Task: estimate the r2SCAN meta-GGA result for La3Zn9Ga2 (Immm).
Answer: bulk elastic modulus 70 GPa

Task: estimate the r2SCAN meta-GGA result for Co3Ni2 (R-3m).
Answer: bulk elastic modulus 224 GPa

Q: What does MACE-MPA-0 (machine-learned potential) give for Hf2CrZn (P4/mmm) (on the lattice of Ti2CrZn)?
A: The bulk elastic modulus is 246 GPa.

In experiments on HgSe (F-43m), the bulk modulus is 50 GPa (zincblende).
Task: estimate the DFT-LDA result for zinc-blende HgSe (F-43m).
Answer: bulk elastic modulus 58 GPa

Task: estimate the r2SCAN meta-GGA result for ScIr2SiB (I4mm).
Answer: bulk elastic modulus 220 GPa

Task: estimate the r2SCAN+rVV10 result for Zn6Mn2As2Te5 (I-4m2).
Answer: bulk elastic modulus 56 GPa

Task: estimate the PET-OMat-S (machine-learned potential) result for InNiGaF6 (P312).
Answer: bulk elastic modulus 38 GPa

Q: What does r2SCAN meta-GGA give for double perovskite Ba2SmSbO6?
A: The bulk elastic modulus is 141 GPa.

Measurements on GaV4S8 (F-43m) find a bulk modulus of 116.3 GPa (single crystal, 295 K, single-crystal synchrotron X-ray diffraction in a diamond anvil cell).
Q: What does r2SCAN meta-GGA give for cubic GaV4S8?
A: The bulk elastic modulus is 81 GPa.

Task: estimate the DFT (PBEsol) result for Ta4Ge3P (C2).
Answer: bulk elastic modulus 181 GPa

Measurements on MgAg (Pm-3m) find a bulk modulus of 65.5 GPa (beta', single crystal, 300 K, from single-crystal elastic constants).
Task: estimate the optB86b-vdW result for B2 MgAg (Pm-3m).
Answer: bulk elastic modulus 70 GPa

Task: estimate the DFT (PBEsol) result for InTa3Se6 (P-62m).
Answer: bulk elastic modulus 36 GPa